First-principles data

| compound | space group | method | result | experimental value |
|---|---|---|---|---|
| AlPd12Ti3 | P4/mmm, tetragonal | r²SCAN | energy above hull 0.0 meV/atom; cohesive energy 4.84 eV/atom; states at Fermi level 0.17 per eV per atom; unenhanced Sommerfeld coefficient 6.2 mJ/(mol K²); density 10.22 g/cm³ | - |
| CaCu17Mg | R3m, rhombohedral | r²SCAN | energy above hull 41 meV/atom; cohesive energy 3.70 eV/atom; states at Fermi level 0.31 per eV per atom; unenhanced Sommerfeld coefficient 14.1 mJ/(mol K²); density 7.60 g/cm³ | - |
| PPd8 | I4/mmm, tetragonal | r²SCAN | energy above hull 179 meV/atom; cohesive energy 4.10 eV/atom; states at Fermi level 1.18 per eV per atom; unenhanced Sommerfeld coefficient 25.11 mJ/(mol K²); density 11.13 g/cm³ | - |
| GaS8Ti2V2 | Imm2, orthorhombic | r²SCAN | energy above hull 0.0 meV/atom; cohesive energy 4.81 eV/atom; states at Fermi level 0.05 per eV per atom; unenhanced Sommerfeld coefficient 1.7 mJ/(mol K²); density 3.56 g/cm³ | - |
| In2Ga3 | Fdd2 | r²SCAN | energy above hull 74 meV/atom; cohesive energy 2.59 eV/atom; states at Fermi level 0.38 per eV per atom; unenhanced Sommerfeld coefficient 4.45 mJ/(mol K²); density 6.69 g/cm³ | - |
| Ag3Al2Au3 | P-62m, hexagonal | r²SCAN | energy above hull 6 meV/atom; cohesive energy 3.49 eV/atom; states at Fermi level 0.23 per eV per atom; unenhanced Sommerfeld coefficient 4.40 mJ/(mol K²); density 11.91 g/cm³; formation energy with spin-orbit coupling -0.242 eV/atom | - |
| Ag3Ba2LiSb4 | P-4m2, tetragonal | r2SCAN+rVV10 | energy above hull 5 meV/atom; cohesive energy 3.35 eV/atom; states at Fermi level 0.31 per eV per atom; unenhanced Sommerfeld coefficient 7.4 mJ/(mol K²); density 6.79 g/cm³; formation energy with spin-orbit coupling -0.674 eV/atom | - |
| MnPt6Rh | Fm-3m, cubic | r²SCAN | energy above hull 0.0 meV/atom; cohesive energy 5.62 eV/atom; states at Fermi level 1.21 per eV per atom; unenhanced Sommerfeld coefficient 22.72 mJ/(mol K²); density 18.45 g/cm³; formation energy with spin-orbit coupling -0.271 eV/atom | - |
| ordered AgGa0.25Al1.75 | P-3m1, trigonal | r²SCAN | energy above hull 25 meV/atom; cohesive energy 3.29 eV/atom; states at Fermi level 0.29 per eV per atom; unenhanced Sommerfeld coefficient 2.07 mJ/(mol K²); density 5.81 g/cm³ | - |
| Mg5Sn3Sr | Cmcm, orthorhombic | r²SCAN | energy above hull 52 meV/atom; cohesive energy 2.58 eV/atom; states at Fermi level 0.08 per eV per atom; unenhanced Sommerfeld coefficient 1.80 mJ/(mol K²); density 3.84 g/cm³; formation energy with spin-orbit coupling -0.346 eV/atom | - |
| AlNi5Si2 | Pbam, orthorhombic | r²SCAN | energy above hull 80 meV/atom; cohesive energy 5.01 eV/atom; states at Fermi level 0.48 per eV per atom; unenhanced Sommerfeld coefficient 9.12 mJ/(mol K²); density 7.21 g/cm³ | - |
| Sc3Ni4Zn4 | Immm | r²SCAN | energy above hull 91 meV/atom; cohesive energy 3.68 eV/atom; states at Fermi level 0.50 per eV per atom; unenhanced Sommerfeld coefficient 12.9 mJ/(mol K²); density 6.32 g/cm³ | - |
| Ca2PdIn | R3m | r2SCAN+rVV10 | energy above hull 166 meV/atom; cohesive energy 3.37 eV/atom; states at Fermi level 0.68 per eV per atom; unenhanced Sommerfeld coefficient 6.44 mJ/(mol K²); density 4.83 g/cm³ | - |
| ScHf2TiP4 | P2/m | r²SCAN | energy above hull 61 meV/atom; cohesive energy 5.79 eV/atom; states at Fermi level 0.36 per eV per atom; unenhanced Sommerfeld coefficient 6.80 mJ/(mol K²); density 6.80 g/cm³; formation energy with spin-orbit coupling -1.416 eV/atom | - |
| CaCu9La2 | R-3m, rhombohedral | r²SCAN | energy above hull 53 meV/atom; cohesive energy 3.85 eV/atom; states at Fermi level 0.40 per eV per atom; unenhanced Sommerfeld coefficient 11.4 mJ/(mol K²); density 7.49 g/cm³ | - |
| NaCuPdF6 | P42nm | r²SCAN | energy above hull 29 meV/atom; cohesive energy 3.54 eV/atom; states at Fermi level 0.13 per eV per atom; unenhanced Sommerfeld coefficient 2.70 mJ/(mol K²); density 4.52 g/cm³ | - |
| Mg3Au2Ga | P4/mmm | r²SCAN | energy above hull 29 meV/atom; cohesive energy 2.92 eV/atom; states at Fermi level 0.26 per eV per atom; unenhanced Sommerfeld coefficient 3.72 mJ/(mol K²); density 8.31 g/cm³; formation energy with spin-orbit coupling -0.457 eV/atom | - |
| GePdSc | P-6m2, hexagonal | r²SCAN | energy above hull 48 meV/atom; cohesive energy 4.93 eV/atom; states at Fermi level 0.44 per eV per atom; unenhanced Sommerfeld coefficient 3.12 mJ/(mol K²); density 7.18 g/cm³ | GePdSc (P-62m): Sommerfeld coefficient 6.39 mJ/(mol K²) (from 1 to 5 K, from the heat capacity, on a polycrystal) |
| KPu2Br8 | P-1 | r2SCAN+rVV10 | energy above hull 32 meV/atom; cohesive energy 3.61 eV/atom; states at Fermi level 0.63 per eV per atom; unenhanced Sommerfeld coefficient 16.3 mJ/(mol K²); density 5.05 g/cm³; formation energy with spin-orbit coupling -1.772 eV/atom | - |
| Eu2O7Re2 | Ima2, orthorhombic | r²SCAN | energy above hull 61 meV/atom; cohesive energy 5.95 eV/atom; states at Fermi level 0.75 per eV per atom; unenhanced Sommerfeld coefficient 19.4 mJ/(mol K²); density 9.20 g/cm³; formation energy with spin-orbit coupling -2.368 eV/atom | - |
| Br6NaO2W2 | Imm2, orthorhombic | r2SCAN+U+rVV10 | energy above hull 16 meV/atom; states at Fermi level 0.10 per eV per atom; unenhanced Sommerfeld coefficient 2.5 mJ/(mol K²); density 5.61 g/cm³; states at Fermi level with spin-orbit coupling 0.10 per eV per atom | - |
| Cu3Ge4PdSr2 | P-4m2, tetragonal | r²SCAN | energy above hull 45 meV/atom; cohesive energy 3.93 eV/atom; states at Fermi level 0.44 per eV per atom; unenhanced Sommerfeld coefficient 10.4 mJ/(mol K²); density 6.75 g/cm³ | - |
| OTi3Zn3 | Fd-3m, cubic | r²SCAN | energy above hull 0.0 meV/atom; cohesive energy 4.08 eV/atom; states at Fermi level 0.63 per eV per atom; unenhanced Sommerfeld coefficient 10.36 mJ/(mol K²); density 6.38 g/cm³ | - |
| Pt2InSb | P-6m2 | r²SCAN | energy above hull 0.0 meV/atom; cohesive energy 4.65 eV/atom; states at Fermi level 0.36 per eV per atom; unenhanced Sommerfeld coefficient 3.44 mJ/(mol K²); density 12.76 g/cm³; formation energy with spin-orbit coupling -0.536 eV/atom | - |
| Cu6Ge2Sr | P4/mmm, tetragonal | r²SCAN | energy above hull 52 meV/atom; cohesive energy 3.83 eV/atom; states at Fermi level 0.29 per eV per atom; unenhanced Sommerfeld coefficient 6.21 mJ/(mol K²); density 7.36 g/cm³ | - |
| Mg2TaAlB8 | P6/mmm | r²SCAN | energy above hull 15 meV/atom; cohesive energy 5.72 eV/atom; states at Fermi level 0.16 per eV per atom; unenhanced Sommerfeld coefficient 4.7 mJ/(mol K²); density 5.20 g/cm³; formation energy with spin-orbit coupling -0.347 eV/atom | - |
| IrTaZn | P-62m, hexagonal | r²SCAN | energy above hull 35 meV/atom; cohesive energy 5.99 eV/atom; states at Fermi level 0.72 per eV per atom; unenhanced Sommerfeld coefficient 5.07 mJ/(mol K²); density 15.97 g/cm³; formation energy with spin-orbit coupling -0.480 eV/atom | - |
| MnP-type FeAs | Pnma | r²SCAN | energy above hull 0.0 meV/atom; cohesive energy 3.87 eV/atom; states at Fermi level 0.07 per eV per atom; unenhanced Sommerfeld coefficient 0.36 mJ/(mol K²); density 7.75 g/cm³ | density 7.85 g/cm³ (orthorhombic) |
| Ga6Pt7Sc4 | Im-3m, cubic | r²SCAN | energy above hull 0.0 meV/atom; cohesive energy 5.38 eV/atom; states at Fermi level 0.28 per eV per atom; unenhanced Sommerfeld coefficient 11.4 mJ/(mol K²); density 11.68 g/cm³; formation energy with spin-orbit coupling -1.078 eV/atom | - |
| AgLa2Pt3Zn4 | P-4m2, tetragonal | r²SCAN | energy above hull 48 meV/atom; cohesive energy 4.11 eV/atom; states at Fermi level 0.53 per eV per atom; unenhanced Sommerfeld coefficient 12.5 mJ/(mol K²); density 10.46 g/cm³; formation energy with spin-orbit coupling -0.723 eV/atom | - |
| CuGaRh2 | P4/mmm, tetragonal | r²SCAN | energy above hull 38 meV/atom; cohesive energy 4.79 eV/atom; states at Fermi level 1.08 per eV per atom; unenhanced Sommerfeld coefficient 10.16 mJ/(mol K²); density 10.77 g/cm³ | - |
| Ba2AuAl4Ge3 | P-4m2 | r²SCAN | energy above hull 103 meV/atom; cohesive energy 3.80 eV/atom; states at Fermi level 0.25 per eV per atom; unenhanced Sommerfeld coefficient 5.9 mJ/(mol K²); density 5.80 g/cm³; formation energy with spin-orbit coupling -0.455 eV/atom | - |